Calculated properties

We ran r²SCAN on intermetallic SrHfPt in P4/nmm and found that its spectral position of the reflectivity minimum is 430 nm and its minimum reflectance of the dip is 26 %.

We ran r2SCAN+rVV10 on Rh2ZnSiS6 in P2_1/c and found that its enthalpy of formation is -0.7 eV atom⁻¹.

When Ca4GeTe2S3 in C2 (-2.4% uniaxial deformation along [100]) is calculated with GGA-PBEsol, the volume is 25 Å³/atom.

We ran HSE on Ruddlesden-Popper strontium orthotitanate and found that its enthalpy of formation is -3.2 eV atom⁻¹. Experimentally, it has a formation enthalpy of -2288 kJ/mol (298 K, Kubaschewski's thermochemical tables).

When Ba6PoO8 in Fm-3m is calculated with r²SCAN, the volume is 22 Å³/atom.

We ran r²SCAN on Pr6OsO12 in R-3 and found that its volumetric mass density is 6.89 g/cm3 and its energy relative to competing phases is 7 meV per atom.

When BaNiHfS3 in Cmcm is calculated with r²SCAN, the interband imaginary permittivity ε″ at 3 eV is 5.7 and the interband imaginary permittivity ε″ at 5 eV is 4.9.

We ran M06-SX on intermetallic MgRuIrSn in F-43m and found that its calculated VBM–CBM gap is 0.0 eV.

We ran r²SCAN on copper gold aluminum selenide (Cu2AuAlSe4) in I-42m and found that its orbital-resolved DOS at EF for Cu 3d (eV⁻¹ per Cu atom) is 0.71, its orbital-resolved DOS at EF for Au 5d (eV⁻¹ per Au atom) is 0.69, its orbital-resolved DOS at EF for Al 3p (eV⁻¹ per Al atom) is 0.071 and its orbital-resolved DOS at EF for Se 4p (eV⁻¹ per Se atom) is 0.91.

We ran N12 on intermetallic Hf2MnVPt4 in Cmmm (lattice parameters set to Mo2MnVPt4 values) and found that its average DOS within approximately ±0.2 eV of the Fermi level is 0.801 states/eV per atom, its spin polarisation in the vicinity of the Fermi level is -11.21 % and its maximum site-projected spin moment is 2.495 μB.

When VNaCl2F4 in C2/m is calculated with r²SCAN, the formation energy relative to the convex hull is 31 meV per atom, the atomization energy per atom is 3.95 eV atom⁻¹ and the volumetric mass density is 2.21 g/cm3.

When Ag2TeO4 in C2/m (at 600 K) is calculated with r²SCAN, the median phonon mean free path for heat conduction is 2.8 nm, the median speed of heat-carrying phonons is 2.7 km s⁻¹ and the median phonon lifetime (heat-carrying modes) is 0.92 ps.